orthopyroxene-type manganese metagermanate / r2SCANh / Debye temperature 449 K [experimental value: Debye temperature = 230 K (orthopyroxene (enstatite type), calorimetric, from heat capacity between 15.6 and 29 K)]
Cu4AuZn8 [I4/mmm, no. 139] / r²SCAN / electrons per atom (filled shells, Cu 3d) 9.8 / band centre from the Fermi level (filled shells, Cu 3d) -3.53 eV / electrons per atom (filled shells, Au 5d) 9.8 / band centre from the Fermi level (filled shells, Au 5d) -4.57 eV / electrons per atom (filled shells, Zn 3d) 10 / band centre from the Fermi level (filled shells, Zn 3d) -7.77 eV
GaAl4AsSb4 [R3m], +1.5% biaxial strain in the (0001) plane / PBEsol / lowest optical phonon at the zone centre (negative if imaginary) 36.52 cm⁻¹
BaTi2(P2O7)2 [C2/c, no. 15] / r2SCAN+U / hole mass (along b) 3.9 m_e / hole mass (at 4° from c) 6.8 m_e / hole mass (at 4° from the normal to the bc plane) 16 m_e
Rb3TlV2O8 [P-3m1, no. 164] / r²SCAN / electron density of states mass 18 m_e / effective density of conduction states at 300 K 1.9e+21 per cm³ / distance to the next conduction band 1.13 eV / hole mass 3.8 m_e / hole density of states mass 15 m_e / effective density of valence states at 300 K 1.4e+21 per cm³
K2NaOI [P4/mmm, no. 123] / r2SCAN+rVV10 / distance to the next valence band 0.00 eV
Pb2SnBr6 [R-3m] / rVV10 / lowest optical phonon at the zone centre (negative if imaginary) 17.53 cm⁻¹
TlCl (thallium chloride) [Cmcm, no. 63] / r2SCAN+rVV10 / calculated least direct gap 2.66 eV / calculated band gap with spin-orbit coupling 2.34 eV [experimental value: TlCl (CsCl structure, Pm-3m): smallest direct gap = 3.41 eV (4.2 K, X6+ to X6-), band gap = 3.25 eV (4.2 K, indirect, X6+ to R6-)]
(101) CuAl5 surface [P4/mmm, no. 123], 8.2 Å thin film / HSE06 (remark: doubtful: it includes the strain energy of another functional's geometry) / surface energy 1.12 J/m²
SrPtAu [Imma] / r²SCAN / absorption of a small sphere in water (400 to 700 nm) 21 μm²/μm³ / absorption of a small sphere in water (700 to 1350 nm) 4.4 μm²/μm³
LaNi4Cu [P-6m2, no. 187] / r²SCAN / electrons per atom (filled shells, La 5d) 2.5 / band centre from the Fermi level (filled shells, La 5d) -2.98 eV / electrons per atom (filled shells, La 4f) 0.3 / band centre from the Fermi level (filled shells, La 4f) -1.95 eV / electrons per atom (filled shells, Ni 3d) 8.9 / band centre from the Fermi level (filled shells, Ni 3d) -1.81 eV
Ba(ClO4)2 (barium perchlorate) [Fddd, no. 70] / r²SCAN / bulk modulus 40 GPa
In0.125Al0.1875Ga0.6875N/GaN on GaN(10−10) / HSE06 + SOC / electron barrier from the first layer into the second 0.128 eV / calculated first layer's gap 3.02 eV / calculated second layer's gap 3.22 eV
Ba2Cu3O4Cl2 [I4/mmm, no. 139] / AM05 / spin moment of Cu 0.23 μB [experimental value: ordered moment = 0.58 μB (for Cu, 5 K, neutron powder diffraction)]
type-II clathrate germanium, T/K = 600 / r²SCAN / frequency below which heat is carried (50%) 38 cm-1 / frequency below which heat is carried (90%) 91 cm-1
glassy O66.67Zr33.33, Al_i, mean across sites / HSE06 (remark: this method missed its lab check; a learned potential made the glass; only 1 of 6 sites gave a value) / vertical level above valence band (charge +2 to +1) 4.46 eV / vertical level below conduction band (charge +2 to +1) 0.80 eV